{"formula": "potassium monoferrite", "sg": "Pna2₁", "xc": "r2SCAN", "largest atomic moment [μB]": 3.50, "magnetisation [T]": 0.00, "lead of parallel spins over the best other order [meV per magnetic atom]": -454, "lab value": "KFeO2 (Pbca): ordered moment = 3.91 μB (for Fe)"}
{"formula": "Sr₃Ca₂Fe₃O₁₂", "sg": "R3", "xc": "r2SCAN+U", "remark": "the magnetic order is undecided", "largest atomic moment [μB]": 3.78, "magnetisation [T]": 0.58, "size of the spin polarisation at Fermi level [%]": 97, "lead of parallel spins over the best other order [meV per magnetic atom]": 0.0}
{"formula": "RbMo₂Br₄Cl₃", "sg": "C2", "xc": "r2SCAN+rVV10", "largest atomic moment [μB]": 1.75, "magnetisation [T]": 0.00}
{"formula": "Mn3GeC", "sg": "Pm-3m", "xc": "r2SCAN", "largest atomic moment [μB]": 3.00, "magnetisation [T]": 0.00, "size of the spin polarisation at Fermi level [%]": 0.0, "lead of parallel spins over the best other order [meV per magnetic atom]": -57}